Computed values

| crystal | space group | case | method | V/N [A^3/atom] | observed |
|---|---|---|---|---|---|
| trigonal InAl₂Sb₃ | P3m1, no. 156 | - | r²SCAN+rVV10 | 31 | - |
| tetragonal ZrGeSb | P4/nmm, no. 129 | uniaxial strain ∥ [001]: +2% | HISS | 21 | - |
| triclinic CuAgSb₂O₄ | P1, no. 1 | - | DFT-r2SCAN | 17 | - |
| cubic MnNi₄Al₃ | Im3̄m, no. 229 | - | DFT-r2SCAN | 12 | - |
| Co3Ni | P4/mmm | - | DFT-PBEsol | 10 | - |
| monoclinic RbNaCoMnSe₃ | C2/c, no. 15 | - | DFT-r2SCAN | 28 | - |
| tetragonal Pr₅Sn₃ | I4/mcm, no. 140 | - | DFT-r2SCAN | 32 | - |
| monoclinic Y₂Zr₄Ga₃N₃ | C2/c, no. 15 | - | DFT-r2SCAN | 17 | - |
| trigonal Cs₂PtC₂ | P3̄m1, no. 164 | - | DFT-r2SCAN | 29 | volume = 28.71 Å³/atom (diffraction) |
| monoclinic Ag₂AlGaSe₄ | Pc, no. 7 | - | PET-OMAD-S (machine-learned potential) | 24 | - |
| monoclinic Ir₄In₄AlB | C2/m, no. 12 | - | N12 | 16 | - |
| rhombohedral Nb₄S₅ | R3m, no. 160 | - | r²SCAN+rVV10 | 17 | - |
| rhombohedral Li₄Y₃InS₈ | R3̄m, no. 166 | - | DFT-r2SCAN | 20 | - |
| tetragonal HfPd₂Bi | P4/mmm, no. 123 | - | DFT-r2SCAN | 20 | - |
| tetragonal LiCa₂CuN₂ | P4₂/mnm, no. 136 | - | DFT-r2SCAN | 15 | - |
| Pd5AuSn4 | Immm | - | MACE-MPA-0 (machine-learned potential) | 20 | - |
| Hf2Pd3Au3 | R32 | - | DFT-r2SCAN | 17 | - |
| ZnHg3S2Se2 | C2 | - | DFT-HSE06 | 26 | - |
| PdInGa | Pnma | - | DFT-r2SCAN | 18 | - |
| Ag2AlBSe4 | I-4 | - | r²SCAN+rVV10 | 22 | - |
| orthorhombic RbCeCuSe₃ | Cmcm, no. 63 | - | r²SCAN+rVV10 | 28 | - |
| rhombohedral InGeO | R3̄m, no. 166 | - | DFT-r2SCAN | 21 | - |
| tetragonal SiBr₄ | I4̄2m, no. 121 | - | rVV10 | 33 | SiBr4 (P21/c): volume = 33.91 Å³/atom (147 K, diffraction) |
| orthorhombic Y₉Pt₆Ga₂₇H | Imm2, no. 44 | NSP calculation | DFT-r2SCAN | 18 | - |